Task: estimate the HSE06+D3 result for TlAu2GaS4 [I-4].
Answer: formation enthalpy -0.2 eV atom⁻¹

Q: What does DFT (r2SCAN) give for GaAl3N4 [Cm, no. 8]?
A: The formation enthalpy is -1.4 eV atom⁻¹.

Q: What does hybrid DFT (HSE06) give for a (11-20)-oriented ZnSn2Bi surface [R3m, no. 160] (4.4 Å film) (remark: doubtful)?
A: The workfunction is 4.2 eV.

Task: estimate the DFT (r2SCAN) result for Ti4GeN2S [P-6m2, no. 187].
Answer: elastic constant C11 304 GPa, elastic constant C12 107 GPa, elastic constant C13 126 GPa, elastic constant C33 330 GPa and elastic constant C44 139 GPa

Q: What does DFT (r2SCAN) give for Ca2NAt [R-3m, no. 166] (at 300 K)?
A: The cubic anharmonic force as a percentage of the harmonic force at classical thermal displacements is 15, the percentage of the inverse lifetime of heat-carrying phonons due to four-phonon collisions is 12 and the tunnelling contribution as a percentage of thermal conductivity is 4.

Task: estimate the hybrid DFT (HSE06) result for Tb3In5S12 [P21/m, no. 11] (remark: 4f levels left out).
Answer: calculated lowest direct bandgap 2.49 eV

Q: What does r2SCAN+U give for CsPuSnI6 [P312, no. 149]?
A: The VBM-referenced center of mass of the occupied Sn 5s partial DOS is -5.06 eV, the per-atom electron population of the occupied Sn(5p) states is 1.6, the per-atom electron population of the occupied I(5p) states is 5.3 and the VBM-referenced center of mass of the occupied I 5p partial DOS is -1.64 eV.

Q: What does hybrid DFT (HSE06) give for Y incorporated on the Si site in amorphous O-Si-N (36.4 at.% Si and 18.2 at.% N, balance O) (mean over sites) (remark: this method failed its lab check in oxides; a learned potential made the glass; HSE06 spreads holes too much in silica)?
A: The (0/−1) thermodynamic transition level above the valence band edge is 1.45 eV and the (0/−1) thermodynamic transition level below the conduction band edge is 4.00 eV.

Task: estimate the r2SCAN+D3(BJ) result for KLaTi2O6 [Imm2, no. 44].
Answer: lowest optical-branch frequency at the BZ center (negative for an imaginary mode) -71.71 1/cm, relative permittivity εr (electronic contribution, averaged over directions) 5.915 and orientationally averaged refractive index in the long-wavelength limit 2.432

Task: estimate the r2SCAN shifted to the HSE06 gap result for Ac3Al5SnO14 [P321, no. 150].
Answer: ordinary-ray index of refraction at a wavelength of 589 nm 1.82 and index of refraction for c-polarized light (589 nm) 1.81

Task: estimate the optB88-vdW result for Heusler Co2MnSn.
Answer: volume 13 Å^3/atom
As measured, Co2MnSn (Fm-3m) has a volume of 13.57 Å³/atom (diffraction).

Task: estimate the r2SCAN with independent particles and HSE06's gap result for Zn3BeS4 [R3m, no. 160].
Answer: reciprocal dispersive power 22.6, spread of the absorption onset energy E_onset between polarisations 0.20 eV and independent-particle electronic dielectric constant 5.13

Task: estimate the DFT (r2SCAN) result for ScRhSn4 [I4/mcm, no. 140].
Answer: Re(ε) at 633 nm 2.2 and ε″(633 nm) 24

Task: estimate the DFT (r2SCAN) result for Cs2Al(NO3)5 [P3121, no. 152].
Answer: per-atom electron population of the occupied O(2p) states 4.5 and VBM-referenced center of mass of the occupied O 2p partial DOS -3.16 eV

Q: What does DFT (r2SCAN) give for Hf2CN [R-3m, no. 166]?
A: The ratio of the two largest principal plasma energies (smaller/larger) is 1, the solar absorptance of a flat surface is 37 %, the daylight transmittance at a film thickness of 200 nm is 0.00 %, the plasmonic quality factor −ε1/ε2 at 555 nm is 0.21, the reflectance at 555 nm is 31 % and the reflectance difference between polarizations at 555 nm is 3 points.

Q: What does DFT (r2SCAN) give for Al4AsS3 [I4/mmm, no. 139]?
A: The lowest optical-branch frequency at the BZ center (negative for an imaginary mode) is 62.10 1/cm.

Q: What does hybrid DFT (HSE06) give for Ba2InTaS6 [P21/c, no. 14]?
A: The calculated energy gap is 1.6 eV.

Task: estimate the DFT (r2SCAN) result for zincblende zinc monosulfide.
Answer: volume 20 Å^3/atom
When it is measured, the volume is 19.78 Å³/atom (diffraction).

Q: What does hybrid DFT (HSE06) give for C2H7FeO8P [P21/c, no. 14]?
A: The calculated energy gap is 4.1 eV.

Task: estimate the DFT (r2SCAN) result for a (111)-oriented NdWN3 surface [Pna21, no. 33] (remark: may be polar).
Answer: E_surf 1.7 J m⁻²

Task: estimate the r2SCAN+U result for Mn2VO6 [P42/mnm, no. 136].
Answer: spin splitting between the valence band edges 0.58 eV and opposite-spin conduction band edge above the CBM 1.25 eV

Q: What does DFT (PBEsol) give for a (10-11)-oriented Pd3Sn4 surface [R-3m, no. 166] (3.7 Å film)?
A: The density of states within about 0.2 eV of the Fermi energy is 0.550 states/eV per atom.

Task: estimate the r2SCAN+U+rVV10 result for a (110)-oriented Rb2WBr6 surface [C2/m, no. 12] (outermost layer RbBr3, subsurface W, from the bulk band edges).
Answer: surface ionization potential (IP) 6.0 eV

Task: estimate the the study of doping limits (r2SCAN, against HSE06's band edges) result for As2O5 [P212121].
Answer: p-type doping limit above the VBM 1.36 eV

Task: estimate the DFT (r2SCAN) result for ErFe4Al8 [I4/mmm, no. 139].
Answer: colour parameter L* 75, colour parameter a* 4, b* value 0.00 and CIELAB chroma 4

Q: What does r2SCAN+U give for pyrophanite (MnTiO3) [R-3]?
A: The energy above hull (E_hull) is 0.0 meV/atom and the mass per unit volume is 4.59 g cm⁻³.
As measured, it has a density of 4.54 g/cm³ (pyrophanite).

Task: estimate the BLYP result for alpha-MoSi2 [I4/mmm].
Answer: length of lattice vector a 3.277 Å and cell parameter along the c axis 7.961 Å
When it is measured, a = 3.2, c = 7.8 Å (tetragonal).

Q: What does DFT (r2SCAN) give for Li4(OH)3Cl [P21/m, no. 11]?
A: The closest O–H contact distance is 0.96 Å, the closest Li–O contact distance is 1.92 Å and the closest Li–Cl contact distance is 2.39 Å.

Task: estimate the DFT (r2SCAN) result for Li15Ge4 [I-43d, no. 220].
Answer: zz component of the Ge electric-field-gradient tensor in its principal axis system -0.71 ×10²¹ V/m², asymmetry parameter η of the Ge EFG tensor 0.00, absolute value of eQV_zz/h at the germanium nucleus 3.37 MHz and highest ν_NQR(Ge) 0.561 MHz

Task: estimate the DFT (PBEsol) result for Hf4CN3 [Pmmm].
Answer: formation enthalpy -1.8 eV atom⁻¹

Task: estimate the r2SCAN+U result for LiVPO4 [Cmcm, no. 63] (at 600 K).
Answer: median mean free path (MFP) of heat-conducting phonons 16 nm, median velocity of the phonons responsible for heat conduction 3.9 km s⁻¹ and median phonon scattering time for heat-carrying modes 3.8 ps

Task: estimate the a dielectric-dependent hybrid+SOC result for the interface of SrTiO3 with Ca0.5Pb0.5Sn0.5Ti0.5O3 grown on Ca0.5Pb0.5Sn0.5Ti0.5O3(001) (remark: this method failed a lab check: barrier for electrons).
Answer: band offset CBM(Ca0.5Pb0.5Sn0.5Ti0.5O3) − CBM(SrTiO3) 0.857 eV